LaAuOS in Cmme | GW (G0W0 from HSE06) | calculated energy gap 1.55 eV
CrSbS3 in P2_1/m, monoclinic | HSE06 hybrid DFT | calculated energy gap 0.89 eV [lab value: CrSbS3 (Pnma): band gap = 0.9 eV (resistivity against temperature)]
CuBe3AlO5 in P6_3mc, hexagonal | r2SCAN+U | calculated energy gap 3.28 eV
Sr2IrO4 in P4/mmm, tetragonal, -3% biaxial (100) strain at constant perpendicular cell length | HSE06 hybrid DFT | calculated energy gap 1.75 eV [lab value: unstrained Sr2IrO4 (layered perovskite, K2NiF4 type, I41/acd): band gap = 0.7 eV (77 K, scanning tunnelling spectroscopy)]
thortveitite-type Sc2Si2O7 | PBE0 | calculated energy gap 7.17 eV
BeHgZn2Te4 in P-4m2 | DD-r2SCANH | calculated energy gap 1.90 eV
Zr3SeS5 in R3, rhombohedral | evGW0@r2SCAN | calculated energy gap 1.84 eV
Mg2Cd3STe4 in R3m | r2SCAN meta-GGA | calculated energy gap 1.45 eV
Ba6MgAu2 in Immm, orthorhombic | r2SCAN meta-GGA | calculated energy gap 0.00 eV
Cs2Tl2TeSe2 in C2/m, monoclinic | r2SCAN+rVV10 | calculated energy gap 0.49 eV
NbO(AsO4) in P4/nmm, tetragonal | HSE06 hybrid DFT | calculated energy gap 5.12 eV
cubic perovskite SrSiO3 | HSE06 hybrid DFT | calculated energy gap 4.73 eV
lonsdaleite-type Sn, -1.5% biaxial (0001) strain at constant perpendicular cell length | vdW-DF2 | calculated energy gap 0.00 eV [lab value: unstrained Sn (α (gray tin), Fd-3m): band gap = 0.0 eV (zero-gap)]
Ca4SmO(BO3)3 in Cm, monoclinic | HSE06 hybrid DFT (remark: 4f levels left out) | calculated energy gap 6.16 eV
SiC in P3m1, trigonal | evGW@r2SCAN | calculated energy gap 2.76 eV [lab value: SiC (2H, P63mc): band gap = 3.3 eV]
Ca2RuN3 in Cmce | HSE06 hybrid DFT | calculated energy gap 0.00 eV
Sc3CuGa5 in P-62m | r2SCAN meta-GGA | calculated energy gap 0.00 eV
KBa14GdSc16O40 in Pm, monoclinic | HSE06 hybrid DFT | calculated energy gap 4.12 eV
IrH2F6 in P2_1/c, monoclinic | HSE06 hybrid DFT | calculated energy gap 2.26 eV
antiperovskite La3InN in Pm-3m | HSEsol | calculated energy gap 0.00 eV
FePdO4 in I41md | HSE06 hybrid DFT | calculated energy gap 0.00 eV
MnS6F2 in C2/m, monoclinic, (010)-plane biaxial strain: -3.6% | DFT-LDA | calculated energy gap 0.54 eV
BaCr2PaO8 in P-1, triclinic | HSE06 hybrid DFT | calculated energy gap 2.13 eV
Ag2CuAu3 in P3m1, trigonal | DFT (PBEsol) | calculated energy gap 0.00 eV